| compound | symmetry | system | method | cell volume per atom [Å³/atom] | measured |
|---|---|---|---|---|---|
| LiSb₃O₄Br₂ | No. 38 | +2% (100) biaxial strain | MACE-MPA-0 (machine-learned potential) | 19.0 | - |
| CaSnTe2 | P4/mmm | - | PBEsol | 31.2 | - |
| NaLaScNbO₆ | No. 12 | - | HSE06 | 12.7 | - |
| stannite Cu₂HgGeS₄ | - | - | HSE06 | 20.2 | volume 19.84 Å³/atom (diffraction) |
| Pt₃TeS₂Se₃ | No. 8 | -1% uniaxial deformation along [010] | r2SCAN+rVV10 | 21.3 | - |
| SrTiO3 | Amm2 | - | PBEsol | 11.8 | SrTiO3 (Pm-3m): volume 11.91 Å³/atom (diffraction) |
| CaAuO₂ | No. 12 | - | LDA | 13.3 | - |
| RbTlI₂ | No. 123 | - | r2SCAN+rVV10 | 38.8 | - |
| CuScSeS | No. 12 | - | r2SCAN | 19.6 | - |
| Hf₂Ni₄GaAl | No. 164 | - | r2SCAN | 14.2 | - |
| Ta₃In₅Pb₂Bi₅ | No. 129 | - | r2SCAN | 29.5 | - |
| CoAlCrBSe6 | P-3 | - | r2SCAN+rVV10 | 20.2 | - |
| IrO3F | P21/c | - | r2SCAN+rVV10 | 12.2 | - |
| MgCo₂Si₄O₁₀F₂ | No. 2 | - | r2SCAN+U+rVV10 | 11.8 | - |
| TiFeCuSn | No. 216 | - | r2SCAN | 14.8 | - |
| Y8RhPd2 | C2/m | - | r2SCAN | 26.2 | - |
| Tm₃YO₆ | No. 6 | - | HSE06 | 13.1 | - |
| BaYO2Cl | P4mm | - | r2SCAN | 23.1 | - |
| GdVO4 | I41/amd | - | r2SCAN+D3 | 13.6 | volume 13.63 Å³/atom (diffraction) |
| CaAuAgSi₂ | No. 22 | - | HSE06 | 19.0 | - |
| Zr₂MoSi₂ | No. 127 | - | r2SCAN | 17.1 | - |
| Ni₂MoO₆ | No. 182 | - | r2SCAN+U | 12.7 | - |
| TaNbZn₄Tl₂ | No. 123 | - | PET-OMat-S (machine-learned potential) | 17.6 | - |
| BaSrMgH₆ | No. 156 | - | LAK | 13.4 | - |